| Crystal | Symmetry | Case | experiment | Theory | Remark | Result |
|---|---|---|---|---|---|---|
| AcBr3 | P63/m | at 600 K | - | r2SCAN+rVV10 | - | lattice thermal conductivity (a) 0.71 W/(m K); lattice thermal conductivity (b) 0.71 W/(m K); lattice thermal conductivity (c) 1.2 W/(m K) |
| Na2TeO3 | P21/c | at 300 K | - | r²SCAN | - | lattice thermal conductivity 1.8 W/(m K); isotopically pure lattice thermal conductivity 1.8 W/(m K); lattice thermal conductivity in 100 nm grains 1.5 W/(m K); lattice thermal diffusivity 0.76 mm²/s; isochoric heat capacity 2.40 MJ/(m³ K); heat capacity weighted anharmonic linewidth percent of frequency 4.8 |
| CdS | R3m | at 300 K | CdS (wurtzite, P63mc): thermal conductivity = 0.16 W/(cm K) (298 K) | r2SCAN+rVV10 | - | lattice thermal conductivity 9.7 W/(m K); isotopically pure lattice thermal conductivity 10 W/(m K); lattice thermal conductivity in 100 nm grains 4.8 W/(m K); lattice thermal diffusivity 6.3 mm²/s; isochoric heat capacity 1.53 MJ/(m³ K); heat capacity weighted anharmonic linewidth percent of frequency 0.89 |
| Sr6MgRu2O12 | C2/m, no. 12 | absolute temperature 300 K | - | r²SCAN | - | lattice thermal conductivity (a) 3.2 W/(m K); lattice thermal conductivity (b) 3.7 W/(m K); lattice thermal conductivity (c) 3.4 W/(m K) |
| CsPr2Ag3Te5 | Cmcm, no. 63 | absolute temperature 300 K | - | r2SCAN+rVV10 | - | lattice thermal conductivity (a) 0.97 W/(m K); lattice thermal conductivity (b) 0.56 W/(m K); lattice thermal conductivity (c) 0.69 W/(m K) |
| SrZrTeO6 | P-31c, no. 163 | absolute temperature 300 K | - | r²SCAN | - | lattice thermal conductivity 5.0 W/(m K); isotopically pure lattice thermal conductivity 5.0 W/(m K); lattice thermal conductivity in 100 nm grains 3.6 W/(m K); lattice thermal diffusivity 2.3 mm²/s; isochoric heat capacity 2.11 MJ/(m³ K); heat capacity weighted anharmonic linewidth percent of frequency 1.5 |
| Zr3Si | P4_2/n, no. 86 | absolute temperature 600 K | - | r²SCAN | metallic, and in good metals electrons carry most of the heat; the lattice part leaves out scattering by electrons, so may be too high | lattice thermal conductivity (a) 2.6 W/(m K); lattice thermal conductivity (b) 2.6 W/(m K); lattice thermal conductivity (c) 3.1 W/(m K) |
| MgVO2 | Fd-3m, no. 227 | absolute temperature 600 K | - | r2SCAN+U | - | lattice thermal conductivity 14 W/(m K); isotopically pure lattice thermal conductivity 14 W/(m K); lattice thermal conductivity in 100 nm grains 8.4 W/(m K); lattice thermal diffusivity 3.6 mm²/s; isochoric heat capacity 3.98 MJ/(m³ K); heat capacity weighted anharmonic linewidth percent of frequency 1.6 |
| BaSrAl4O8 | Imm2, no. 44 | absolute temperature 600 K | - | r²SCAN | - | lattice thermal conductivity 2.3 W/(m K); isotopically pure lattice thermal conductivity 2.3 W/(m K); lattice thermal conductivity in 100 nm grains 2.0 W/(m K); lattice thermal diffusivity 0.85 mm²/s; isochoric heat capacity 2.68 MJ/(m³ K); heat capacity weighted anharmonic linewidth percent of frequency 3.7 |
| YIn2AlS6 | C2/c, no. 15 | absolute temperature 300 K | - | r2SCAN+rVV10 | - | lattice thermal conductivity (a) 1.7 W/(m K); lattice thermal conductivity (b) 1.4 W/(m K); lattice thermal conductivity (c) 1.7 W/(m K) |
| CaGe2NbO7 | C2 | at 300 K | - | r²SCAN | - | lattice thermal conductivity (a) 2.0 W/(m K); lattice thermal conductivity (b) 1.5 W/(m K); lattice thermal conductivity (c) 2.1 W/(m K) |
| BiMg2O2(PO4) | Pnma, no. 62 | absolute temperature 300 K | - | r²SCAN | - | lattice thermal conductivity 3.8 W/(m K); isotopically pure lattice thermal conductivity 3.8 W/(m K); lattice thermal conductivity in 100 nm grains 2.9 W/(m K); lattice thermal diffusivity 1.6 mm²/s; isochoric heat capacity 2.38 MJ/(m³ K); heat capacity weighted anharmonic linewidth percent of frequency 2.6 |
| A-type dieuropium trioxide | - | absolute temperature 600 K | - | r²SCAN | - | lattice thermal conductivity (a) 3.3 W/(m K); lattice thermal conductivity (b) 3.3 W/(m K); lattice thermal conductivity (c) 3.1 W/(m K) |
| orthorhombic perovskite NaOsO3 | - | absolute temperature 300 K | - | r²SCAN | - | lattice thermal conductivity 9.5 W/(m K); isotopically pure lattice thermal conductivity 9.6 W/(m K); lattice thermal conductivity in 100 nm grains 6.9 W/(m K); lattice thermal diffusivity 3.2 mm²/s; isochoric heat capacity 3.01 MJ/(m³ K); heat capacity weighted anharmonic linewidth percent of frequency 1.6 |
| zinc-blende gallium monoarsenide | - | absolute temperature 600 K | - | r²SCAN | - | lattice thermal conductivity 19 W/(m K); isotopically pure lattice thermal conductivity 20 W/(m K); lattice thermal conductivity in 100 nm grains 10 W/(m K); lattice thermal diffusivity 11 mm²/s; isochoric heat capacity 1.79 MJ/(m³ K); heat capacity weighted anharmonic linewidth percent of frequency 1.1 |
| Mn2CrSe6 | C2/m, no. 12 | absolute temperature 300 K | - | r2SCAN+rVV10 | metallic, and in good metals electrons carry most of the heat; the lattice part leaves out scattering by electrons, so may be too high | lattice thermal conductivity 12 W/(m K); isotopically pure lattice thermal conductivity 13 W/(m K); lattice thermal conductivity in 100 nm grains 7.5 W/(m K); lattice thermal diffusivity 6.8 mm²/s; isochoric heat capacity 1.83 MJ/(m³ K); heat capacity weighted anharmonic linewidth percent of frequency 0.62 |
| SrZn2N2 | P-3m1 | at 300 K | - | r²SCAN | - | lattice thermal conductivity 8.6 W/(m K); isotopically pure lattice thermal conductivity 8.8 W/(m K); lattice thermal conductivity in 100 nm grains 5.9 W/(m K); lattice thermal diffusivity 3.2 mm²/s; isochoric heat capacity 2.65 MJ/(m³ K); heat capacity weighted anharmonic linewidth percent of frequency 3.2 |
| Gd2VO4(AsO4) | I-4m2, no. 119 | absolute temperature 600 K | - | r²SCAN | - | lattice thermal conductivity (a) 3.9 W/(m K); lattice thermal conductivity (b) 3.9 W/(m K); lattice thermal conductivity (c) 4.8 W/(m K) |
| monoclinic lithium boronitride | - | absolute temperature 300 K | - | r²SCAN | - | lattice thermal conductivity (a) 3.0 W/(m K); lattice thermal conductivity (b) 2.0 W/(m K); lattice thermal conductivity (c) 2.8 W/(m K) |
| Ca5TaN5 | Pbcm, no. 57 | absolute temperature 300 K | - | r²SCAN | - | lattice thermal conductivity 4.0 W/(m K); isotopically pure lattice thermal conductivity 4.0 W/(m K); lattice thermal conductivity in 100 nm grains 3.0 W/(m K); lattice thermal diffusivity 1.9 mm²/s; isochoric heat capacity 2.08 MJ/(m³ K); heat capacity weighted anharmonic linewidth percent of frequency 1.9 |
| AlSbSe4 | C2/m, no. 12 | absolute temperature 300 K | - | r2SCAN+rVV10 | metallic, and in good metals electrons carry most of the heat; the lattice part leaves out scattering by electrons, so may be too high | lattice thermal conductivity 6.5 W/(m K); isotopically pure lattice thermal conductivity 6.6 W/(m K); lattice thermal conductivity in 100 nm grains 4.1 W/(m K); lattice thermal diffusivity 4.1 mm²/s; isochoric heat capacity 1.60 MJ/(m³ K); heat capacity weighted anharmonic linewidth percent of frequency 2.1 |
| BaCrF5 | P212121 | at 600 K | - | r2SCAN+U | - | lattice thermal conductivity (a) 0.87 W/(m K); lattice thermal conductivity (b) 0.85 W/(m K); lattice thermal conductivity (c) 0.97 W/(m K) |
| manganese silicon telluride | P-31c, no. 163 | absolute temperature 300 K | thermal conductivity = 1.76 W/(m K) (in the basal plane, 300 K, PPMS four-probe thermal transport) | r2SCAN+rVV10 | - | lattice thermal conductivity 1.3 W/(m K); isotopically pure lattice thermal conductivity 1.4 W/(m K); lattice thermal conductivity in 100 nm grains 1.0 W/(m K); lattice thermal diffusivity 0.94 mm²/s; isochoric heat capacity 1.43 MJ/(m³ K); heat capacity weighted anharmonic linewidth percent of frequency 2.5 |
| BaYAgTe2Se | Cmcm, no. 63 | absolute temperature 600 K | - | r2SCAN+rVV10 | - | lattice thermal conductivity 0.93 W/(m K); isotopically pure lattice thermal conductivity 0.93 W/(m K); lattice thermal conductivity in 100 nm grains 0.77 W/(m K); lattice thermal diffusivity 0.68 mm²/s; isochoric heat capacity 1.37 MJ/(m³ K); heat capacity weighted anharmonic linewidth percent of frequency 5.0 |
| SrB2O4 | P21/c | at 300 K | - | r²SCAN | - | lattice thermal conductivity (a) 5.9 W/(m K); lattice thermal conductivity (b) 7.3 W/(m K); lattice thermal conductivity (c) 11 W/(m K) |
| Ba2ScAlTe5 | Cmc2_1, no. 36 | absolute temperature 600 K | - | r2SCAN+rVV10 | - | lattice thermal conductivity (a) 1.3 W/(m K); lattice thermal conductivity (b) 0.37 W/(m K); lattice thermal conductivity (c) 0.52 W/(m K) |
| Tb2CuGe4O12 | P-1, no. 2 | absolute temperature 600 K | - | r²SCAN | - | lattice thermal conductivity 2.1 W/(m K); isotopically pure lattice thermal conductivity 2.2 W/(m K); lattice thermal conductivity in 100 nm grains 1.8 W/(m K); lattice thermal diffusivity 0.76 mm²/s; isochoric heat capacity 2.84 MJ/(m³ K); heat capacity weighted anharmonic linewidth percent of frequency 4.7 |
| Lu3ScO6 | R-3 | at 600 K | - | r²SCAN | - | lattice thermal conductivity (a) 6.3 W/(m K); lattice thermal conductivity (b) 6.3 W/(m K); lattice thermal conductivity (c) 5.5 W/(m K) |
| CdIn2GeAs4 | I-42m, no. 121 | absolute temperature 600 K | - | r2SCAN+rVV10 | - | lattice thermal conductivity (a) 4.3 W/(m K); lattice thermal conductivity (b) 4.3 W/(m K); lattice thermal conductivity (c) 4.0 W/(m K) |
| rubidium metatitanate | Cmce, no. 64 | absolute temperature 300 K | - | r²SCAN | - | lattice thermal conductivity 1.2 W/(m K); isotopically pure lattice thermal conductivity 1.2 W/(m K); lattice thermal conductivity in 100 nm grains 1.1 W/(m K); lattice thermal diffusivity 0.70 mm²/s; isochoric heat capacity 1.73 MJ/(m³ K); heat capacity weighted anharmonic linewidth percent of frequency 5.6 |
| K3BAs2 | C2/c, no. 15 | absolute temperature 300 K | - | r2SCAN+rVV10 | - | lattice thermal conductivity 0.79 W/(m K); isotopically pure lattice thermal conductivity 0.80 W/(m K); lattice thermal conductivity in 100 nm grains 0.65 W/(m K); lattice thermal diffusivity 0.64 mm²/s; isochoric heat capacity 1.24 MJ/(m³ K); heat capacity weighted anharmonic linewidth percent of frequency 5.0 |
| FeTh2Se5 | C2/c | at 300 K | - | r²SCAN | - | lattice thermal conductivity (a) 1.2 W/(m K); lattice thermal conductivity (b) 1.0 W/(m K); lattice thermal conductivity (c) 1.5 W/(m K) |